BaMg2Bi2 (space group P-3m1)
functional: r2SCAN+rVV10
magnetic moment: 0.0 μ_B/atom

orthorhombic KCuHfTe3 (space group Cmcm)
functional: r2SCAN+rVV10
crystallographic density D_x: 6.43 g/cm^3
cohesive energy E_c: 4.11 eV/atom
total density of states (TDOS) at E_F: 0.029 per eV per atom

rock-salt barium sulfide, -0.75% biaxial strain in the (111) plane
functional: GLLB-SC
theoretical bandgap energy: 4.4 eV
measured: unstrained BaS (rock salt, Fm-3m): band gap 3.8 eV

monoclinic lead metavanadate (space group C2/m)
functional: r²SCAN
largest principal effective mass of holes: 11.38 m₀
energy separation to the next band at the valence band maximum: 1.25 eV
minimum interband spacing to the next-higher band over near-edge electron states: 0.05 eV
minimum energy spacing between the highest and second-highest valence bands near the band edge: 0.97 eV
N_v*K* (electrons): 1.9

orthorhombic CsWO2F3 (space group Imma)
functional: r²SCAN
formation energy from the elements: -2.8 eV/atom

tetragonal HfTeF2 (space group P4/mmm)
functional: B3LYP
theoretical bandgap energy: 0.9 eV

Li2CN2 (space group I4/mmm), +3% biaxial strain in the (001) plane
functional: GGA-PBEsol
unit-cell edge length a: 3.768 angstrom
c: 8.524 angstrom
crystallographic density D_x: 1.480 g/cm^3
mean distance to the closest neighbouring atom: 1.576 angstrom
minimum first-shell distance around N: 1.237 angstrom
maximum distance from N to its first-shell neighbors: 1.237 angstrom
measured: unstrained Li2CN2 (I4/mmm): a = 3.687, c = 8.668 Å (diffraction); unstrained Li2CN2 (tetragonal, I4/mmm): density 1.51 g/cm³

monoclinic LiZnI5 (space group P2)
functional: r²SCAN
formation energy from the elements: -0.6 eV/atom

rhombohedral RbVCl6 (space group R-3)
functional: r2SCAN, of the electrons alone
optical anisotropy Δn: 0.092
refr. index: 2.296

rhombohedral Tl4Pb3Se3S2 (space group R-3m)
functional: r2SCAN+rVV10
rigidity modulus: 16 GPa
Young's modulus E: 40 GPa

hexagonal MgGa2 (space group P63/mmc)
functional: phonons alone in PBEsol, at 300 K
electron mean free path λ (300 K): 8.6 nm

rhombohedral La3SbO3F3 (space group R-3m)
functional: r2SCAN+D4
average volume per atom: 18 A^3/atom

trigonal BaAlGeH (space group P3m1), +0.8% uniaxial strain along [0001]
functional: r²SCAN
theoretical bandgap energy: 1.0 eV

triclinic LiCr2F6 (space group P1)
functional: r2SCAN+U
crystallographic density D_x: 3.52 g/cm^3
energy relative to competing phases: 27 meV atom⁻¹

InAlAsSb (space group Pmm2)
functional: GGA-PBEsol
remark: doubtful: the gap is so narrow that the bands may be inverted
effective mass of electrons: 0.04 m₀

triclinic Mg3FeO4 (space group P-1)
functional: r2SCAN+U
crystallographic density D_x: 4.19 g/cm^3